DFT results

r2SCAN run on Ruddlesden-Popper SrSm2Al2O7, 600 K finished: Λ_median of heat-carrying phonons = 3.5 nm, median group speed of heat-conducting phonon modes = 3.5 km/s, median phonon lifetime (heat-carrying modes) = 1.4 ps
HSE06 run on orthorhombic KTO in Cmmm finished: cell volume per atom = 13 A^3/atom; vs measured: KTaO3 (Pm-3m): volume = 12.69 Å³/atom (298 K, diffraction)
r2SCAN run on TiTa5Sn2 in P-4m2 finished: Ta–Ta nearest-neighbor distance = 2.64 Å, nearest-neighbour Ti–Ta distance = 2.64 Å, nearest-neighbour Ti–Sn distance = 2.93 Å
r2SCAN+rVV10 run on monoclinic Na2PuTe3 in C2/m finished: calculated direct gap Eg^dir = 0.33 eV
MACE-MPA-0 (machine-learned potential) run on cubic YPt5 in F-43m finished: cell volume per atom = 18 A^3/atom
r2SCAN+rVV10 with HSE06 band edges run on sodium lutetium sulfide (10-14) deposited on tin monoxide (001) finished: VBM of NaLuS2 relative to SnO = -1.19 eV, CBM of NaLuS2 relative to SnO = 1.82 eV
r2SCAN run on hexagonal LaAu2 in P6/mmm finished: elastic shear modulus = 16.3 GPa, Young's modulus E = 46.0 GPa, Poisson's coefficient ν = 0.41, mass density = 12.1 g/cm3, hydrostatic bulk modulus = 75.5 GPa, universal elastic anisotropy (AU) = 1.7
r2SCAN+rVV10 run on monoclinic Ag2CdSnSeS3(010) surface in Cm (remark: perhaps lowered by a distortion) finished: surface energy σ = 0.6 J/m^2
r2SCAN run on amorphous Ge46Te54 oxide (remark: a learned potential made the glass) finished: dielectric constant κ (static) = 12.828
r2SCAN run on tetragonal Ba4Mg4AlGa3 in I4mm finished: a-axis lattice constant = 6.849 Å, cell length c = 15.81 Å, mass density = 3.953 g/cm3, mean nearest-neighbour distance = 3.106 Å, shortest Mg nearest-neighbour distance = 2.858 Å, longest Mg–neighbour distance in the first coordination sphere = 2.905 Å
HSE06+SOC run on orthorhombic CaSn4Te5 in Immm, hole carriers finished: thermoelectric power (TEP) at 600 K with doping of 1e+18 per cubic centimetre = 360 uV/K, thermoelectric power (TEP) at 600 K with doping of 1e+19 per cubic centimetre = 216 uV/K, thermoelectric power (TEP) at 600 K with doping of 1e+20 per cubic centimetre = 145 uV/K, thermoelectric power (TEP) at 600 K with doping of 1e+21 per cubic centimetre = 52 uV/K
r2SCAN run on monoclinic Ba2ZnF6 in P21/c finished: Pugh's ductility index (B/G) = 2.22, vl = 3.54 km/s, speed of sound (transverse waves) = 1.88 km/s, mean sound velocity vm = 2.10 km/s, Debye characteristic temperature = 243 K, minimum lattice thermal conductivity = 0.61 W m⁻¹ K⁻¹
r2SCAN+rVV10 run on MoSSe monolayer (S side down) supported on PdBi2 finished: unrelaxed W_sep = 0.383 J/m^2, monolayer–substrate separation = 3.346 Å, contact work function = 3.811 eV, vacuum level shift on adding the 2D layer = 0.091 eV
r2SCAN run on monoclinic Sr3P3N7 in P2/c, 300 K finished: Λ_median of heat-carrying phonons = 49 nm, median group speed of heat-conducting phonon modes = 3.3 km/s, median phonon lifetime (heat-carrying modes) = 13 ps
r2SCAN+rVV10 shifted to the HSE06 gap run on KTl2TaSe4 in I-42m finished: refractive index extrapolated to infinite wavelength = 2.56, electronic contribution to the dielectric constant = 6.53, index of refraction n for 589 nm light = 2.80, optical anisotropy Δn in the long-wavelength limit = 0.197, optical anisotropy Δn (589 nm) = 0.259, Abbe value = 7.6
r2SCAN run on monoclinic SrBiO2F in P21/m, 300 K finished: median vg (heat carriers, lowest-κ direction) = 1.2 km/s, median heat-carrier lifetime in the least thermally conductive direction = 16 ps
r2SCAN run on orthorhombic MoIr2 in Pmmn finished: calculated band gap = 0.0 eV
r2SCAN+rVV10 with HSE06 band edges run on aluminum (100)/germanium (100) stack (remark: this method failed a lab check: a barrier's change between two metals on one substrate) finished: n-type Schottky barrier = 0.560 eV, p-type Schottky barrier = 0.111 eV; vs measured: Al on Ge: Schottky barrier for electrons = 0.48 eV (300 K, vacuum cleaved, C-V), Schottky barrier for holes = 0.18 eV
r2SCAN run on cubic Ba2PdZrO6 in Fm-3m, 300 K finished: cubic anharmonic force as a percentage of the harmonic force at classical thermal displacements = 15, 100 × τ_4ph⁻¹/τ_total⁻¹ for heat-carrying modes = 6, coherences' conductivity κC as a percentage of total lattice thermal conductivity = 4
PBEsol run on tetragonal AgZn2BO4 in I-42m (remark: without LO-TO splitting) finished: top zone-centre optical mode = 872 1/cm
r2SCAN run on KNiAu3(CN)6 in P312 finished: energy above the ground-state hull = 228 meV/atom, cohesive energy = 5.17 eV/atom, mass density = 4.55 g/cm3, formation energy per atom including spin-orbit coupling = 0.133 eV/atom
r2SCAN run on MoCr2 in Cmcm finished: formation energy per atom = 0.1 eV/atom
r2SCAN run on strontium chlorapatite (Sr5(PO4)3Cl), (10-10) slab, a half layer of Sr termination above 2 O, from the bulk band edges finished: VBM depth below vacuum = 5.2 eV
r2SCAN+rVV10 with HSE06 band edges run on Fm-3m Au(100) on C2/m Ga2O3(100) (remark: this method failed a lab check: a barrier's change between two metals on one substrate) finished: n-type Schottky barrier = 0.38 eV, p-type Schottky barrier = 3.79 eV; vs measured: Au on Ga2O3 (β): Schottky barrier for electrons = 1.07 eV (n-type, e-beam evaporated contact, ideality factor 1.02, I-V)
r2SCAN+rVV10 run on monoclinic Tl2U2HfTe6 in C2/m finished: magnetization = 0.18 T, spin polarization at the Fermi level = 100 %
r2SCAN and r2SCAN+rVV10 run on rhombohedral Nd2(C3H2O6)3·6H2O in R32 (remark: signs depend on the cell's orientation) finished: linear electro-optic coefficient r11 = -1.15 pm/V, linear electro-optic coefficient r41 = -0.33 pm/V
r2SCAN run on tetragonal LaCuSb2 in I4/mmm finished: cell volume per atom = 25 A^3/atom
HSE06 run on orthorhombic Zn3H2Cl4 in Fdd2 finished: cell volume per atom = 24 A^3/atom
rVV10 run on monoclinic C2N2O6S2 in C2/c (remark: without LO-TO splitting) finished: top zone-centre optical mode = 1622 1/cm
r2SCAN+U run on hexagonal ferric selenite in P63/m, 300 K finished: median vg (heat carriers, lowest-κ direction) = 1.4 km/s, median heat-carrier lifetime in the least thermally conductive direction = 18 ps
r2SCAN run on CuNbO3 in P21/c finished: b-axis hole mass mh,b = 1.8 m_0, hole mass 19° off [10−1] = 3.6 m_0, effective mass of holes in the [101] direction = 9.6 m_0
r2SCAN run on orthorhombic Th2FeB10(201) surface in Pbam, 2 B termination above B finished: surface energy σ = 2.0 J/m^2